tetragonal ZnGaAlSe$_4$ [I-4, tetragonal] | r2SCAN shifted to the HSE06 gap | long-wavelength refractive index 2.48 | optical dielectric constant 6.13 | refractive index at a wavelength of 589 nm 2.63 | long-wavelength birefringence 0.013 | birefringence Δn at 589 nm 0.020 | photon energy at which the direct absorption coefficient reaches 1 μm⁻¹ 2.79 eV
tetragonal Ba$_2$WS$_5$ [I4mm, tetragonal], conduction electrons | HSE06 + SOC | thermopower S with 1e+18 carriers/cm³ at 900 K -641 μV/K | thermopower S with 1e+19 carriers/cm³ at 900 K -453 μV/K | thermopower S with 1e+20 carriers/cm³ at 900 K -260 μV/K | thermopower S with 1e+21 carriers/cm³ at 900 K -99 μV/K
PrNi2Sn2 [I4/mmm] | r2SCAN | average QTAIM atomic volume of Pr 22.0 Å³ | average QTAIM atomic volume of Ni 16.2 Å³ | average QTAIM atomic volume of Sn 23.8 Å³
Rb3As2Cl9 [P-3m1] | r2SCAN+rVV10 | energy above the convex hull 0.0 meV per atom | energy of cohesion 3.01 eV/atom | ρ$_{calc}$ 3.11 g/cm3
cubic ScPd$_2$Zn [Fm-3m, cubic] | r2SCAN | scandium 3d occupation number per atom 1.8 | centroid of the occupied Sc 3d PDOS (E$_F$ = 0) -2.77 eV | palladium 4d occupation number per atom 9.4 | centroid of the occupied Pd 4d PDOS (E$_F$ = 0) -3.50 eV | zinc 3d occupation number per atom 10 | centroid of the occupied Zn 3d PDOS (E$_F$ = 0) -7.31 eV
triclinic NaBiGe$_2$Cl$_8$ [P-1, triclinic] | r2SCAN+rVV10 | energy above the convex hull 35 meV per atom | energy of cohesion 3.07 eV/atom | ρ$_{calc}$ 3.35 g/cm3 | E$_{form}$ (SOC) -1.178 eV/atom
Mg6NiBi2 [P-62m] | r2SCAN | DOS at the Fermi level (SOC included) 0.15 per eV per atom
monoclinic La$_3$Co$_2$Sn$_4$ [C2/m, monoclinic] | r2SCAN (remark: metallic, and in good metals electrons carry most of the heat) | B/G ratio 1.80 | compressional wave velocity 4.01 km/s | sound velocity v$_T$ (shear mode) 2.27 km/s | mean sound velocity v$_m$ 2.52 km/s | θ$_D$ 254 K | minimum phonon thermal conductivity 0.54 W/(m·K)
orthorhombic Rb$_2$MnS$_2$ [Ibam, orthorhombic] | r2SCAN+rVV10 | average QTAIM atomic volume of Rb 28.8 Å³ | average QTAIM atomic volume of Mn 12.9 Å³ | average QTAIM atomic volume of S 36.5 Å³
cubic EuMgCdTl [F-43m, cubic] | r2SCAN | europium 5d occupation number per atom 2.3 | centroid of the occupied Eu 5d PDOS (E$_F$ = 0) -2.48 eV | europium 4f occupation number per atom 6.9 | centroid of the occupied Eu 4f PDOS (E$_F$ = 0) -0.52 eV | cadmium 4d occupation number per atom 9.9 | centroid of the occupied Cd 4d PDOS (E$_F$ = 0) -9.22 eV
cubic BaIrP [P2$_1$3, cubic], conduction electrons | r2SCAN + SOC (remark: The undoped crystal's own electrons and holes change the coefficient by 10 μV/K or more up to 10²¹ per cm³ at 300 K, up to 10²¹ at 600 K and up to 10²¹ at 900 K, and the second set's often at heavier doping and lower temperature too. Those values, of which some even have their sign reversed, hang on the overlap, and on giving electrons and holes the same relaxation time. r2SCAN can close a real gap. HSE06 gives these bands no gap) | max. power factor/τ (T = 300 K) 0.018 ×10¹⁰ W/(m K² s) | max. power factor/τ (T = 600 K) 0.050 ×10¹⁰ W/(m K² s) | max. power factor/τ (T = 900 K) 0.082 ×10¹⁰ W/(m K² s)
Ga4TeSeS2 [R3m] | HSE06+D3(BJ) | lowest optical-branch frequency at the BZ center (negative for an imaginary mode) 22.90 cm-1
orthorhombic Lu$_3$NbO$_7$ [Cmcm, orthorhombic] | r2SCAN+D3(BJ)-ATM (remark: without LO-TO splitting) | highest optical phonon frequency at Γ 929 cm-1
Sn(TeO3)2 [P21/c], (011) surface | r2SCAN+rVV10 | surface formation energy 0.8 J/m2
hexagonal K$_3$ReF$_8$ [P6$_3$mc, hexagonal] | r2SCAN | magnitude of the Re quadrupole coupling constant 877 MHz | Re NQR frequency ν$_{NQR}$ (highest line) 263 MHz
rhombohedral V$_2$GaN [R3m, rhombohedral] | r2SCAN | V$_{zz}$(Ga) -13.0 ×10²¹ V/m² | EFG asymmetry (Ga) 0.03 | magnitude of the Ga quadrupole coupling constant 53.6 MHz | Ga NQR frequency ν$_{NQR}$ (highest line) 26.8 MHz | V$_{zz}$(N) 0.20 ×10²¹ V/m² | EFG asymmetry (N) 0.07
rhombohedral Zn$_7$Ga$_6$ [R-3m, rhombohedral] | r2SCAN | imaginary dielectric function ε$_2$ (interband only) at 3 eV 7.9 | imaginary dielectric function ε$_2$ (interband only) at 5 eV 1.6
TiO$_2$(101) [I4$_1$/amd] covered by cubic GaN(110) | r2SCAN+rVV10 with HSE06 band edges | valence band offset ΔE$_v$ (positive if lower in TiO$_2$) 1.71 eV | conduction band offset ΔE$_c$ (positive if lower in TiO$_2$) 1.12 eV; vs experimental value: the interface of GaN with TiO2: valence band offset 0.09 eV (GaN's edge is the higher, oxidised Ti film, XPS), conduction band offset 0.34 eV (GaN's edge is the higher, oxidised Ti film, XPS)
tetragonal BaTi$_4$Cu$_2$ [P4/nmm, tetragonal] | r2SCAN | cell volume per atom 22 Å³ per atom
tetragonal TiVAl$_6$ [P4/mmm, tetragonal] | r2SCAN | electronic density of states at the Fermi level N(E$_F$) 0.32 per eV per atom
monoclinic ZnFeGe$_2$O$_6$ [P2$_1$/c, monoclinic] | r2SCAN+U | effective electron mass at 23° to the c direction 0.31 m_0 | m$_e$* at 4° from [101] 0.35 m_0 | m$_e$* along b 0.36 m_0
CaAgScF6 [P42nm] | r2SCAN (remark: signs depend on the cell's orientation) | electro-optic tensor element r$_{33}$ 0.46 pm/V | electro-optic tensor element r$_{51}$ -0.13 pm/V | electro-optic tensor element r$_{13}$ -0.02 pm/V
triclinic C$_5$H$_6$N$_2$NiO$_6$ [P-1, triclinic] | r2SCAN+U+rVV10 | magnetisation μ$_{0M}$ 0.13 T
Ca3Al2Sb4 [Pnnm] | r2SCAN+rVV10 shifted to the HSE06 gap | long-wavelength refractive index 3.27 | optical dielectric constant 10.7 | refractive index at a wavelength of 589 nm 4.00 | long-wavelength birefringence 0.124 | birefringence Δn at 589 nm 0.280 | photon energy at which the direct absorption coefficient reaches 1 μm⁻¹ 1.27 eV
hexagonal V$_3$AlC$_2$ [P6$_3$/mmc, hexagonal] | r2SCAN | minimum vanadium–carbon bond distance d$_{min}$ 1.99 Å | minimum vanadium–aluminum bond distance d$_{min}$ 2.74 Å
monoclinic La$_2$Zr$_2$O$_7$ [C2/m, monoclinic], Mg$_{La}$ defect | r2SCAN with HSE06 band edges | acceptor ionization energy (0/-) 1.25 eV | (0/-) level's depth below the conduction band minimum 4.38 eV
tetragonal Y$_2$WMo [P4mm, tetragonal] | PBEsol | resistivity ρ at 300 K 30 micro-ohm cm
triclinic Mg$_4$Ag$_2$Zn$_2$Ga [P-1, triclinic] | r2SCAN | spectral width of the hyperbolic regime 0.00 eV | average interband contribution to Im(ε) in the 800–2500 nm range 67
monoclinic BaYAlTe$_4$ [P2$_1$/m, monoclinic] | r2SCAN+rVV10 | energy above the convex hull 90 meV per atom | energy of cohesion 4.27 eV/atom | ρ$_{calc}$ 5.29 g/cm3 | E$_{form}$ (SOC) -1.356 eV/atom
tetragonal Ga$_2$PoSe$_2$ [I4$_1$md, tetragonal] | r2SCAN+rVV10 | mean Bader charge on gallium atoms 0.87 e | mean Bader charge on polonium atoms -0.30 e | mean Bader charge on selenium atoms -0.72 e
orthorhombic Ba$_5$Mg$_2$ [Ibam, orthorhombic] | r2SCAN | ρ$_{calc}$ 3.38 g/cm3
zinc-blende CuCl [F-43m, cubic] | revPBE+D3 (remark: without LO-TO splitting) | highest optical phonon frequency at Γ 170 cm-1; vs experimental value: highest zone-centre phonon 166 cm⁻¹ (4.2 K, inelastic neutron scattering)